Calculated properties

## LiCuAl2Se4 (space group I-42m), neutral Cu vacancy, 32-atom cell, from the pure elements
LDA results
remark: doubtful: it includes the strain energy of another functional's geometry
E_form: 0.91 eV

## orthorhombic perovskite samarium orthoferrite
LAK results
unit-cell edge length a: 5.672 Å
lattice constant b: 7.775 Å
c: 5.422 Å
expt.: a = 5.592, b = 7.708, c = 5.399 Å (296 K, diffraction, on the paper's own axes)

## Ba₃UZr₂O₉ (space group P3̄m1, #164)
r2SCAN+U results
cell volume per atom: 15.8 Å³ per atom

## LiBa₂AgO₄ (space group P4/mmm, #123)
r²SCAN results
Ag 4d orbital occupancy per atom: 9.1
occupied Ag 4d band center relative to the valence band maximum: -4.71 eV
Ba 5p orbital occupancy per atom: 5.9
occupied Ba 5p band center relative to the valence band maximum: -10.57 eV
O 2p orbital occupancy per atom: 5.2
occupied O 2p band center relative to the valence band maximum: -1.51 eV

## Ti₃VMo (space group C2/m, #12)
r²SCAN results
V_zz(V): 1.08 ×10²¹ V/m²
EFG asymmetry (V): 0.23
V NQCC (absolute value): 1.36 MHz
frequency of the uppermost V NQR line: 0.289 MHz
V_zz(Mo): -6.10 ×10²¹ V/m²
EFG asymmetry (Mo): 0.57

## GaNbO4 (space group F-43m)
r²SCAN results
remark: without LO-TO splitting
ω_max(Γ): 1031 cm^-1

## Cs₃Y₂PaSe₆ (space group C2/m, #12)
r2SCAN+rVV10 results
size of the spin moment per protactinium atom with spin-orbit interaction included: 1.04 Bohr magnetons

## CaNi4Sn2 (space group I4/mcm)
r²SCAN results
unscreened Drude plasma frequency ħω_p: 3.52 eV
minimum unscreened ħω_p over polarizations: 3.03 eV
lowest plasmon energy ħω_pl: 14.11 eV
plasmonic quality factor −ε_1/ε_2 at 633 nm: 0.16
solar absorptance of an opaque sample: 45 %
T_lum (film thickness 10 nm): 42 %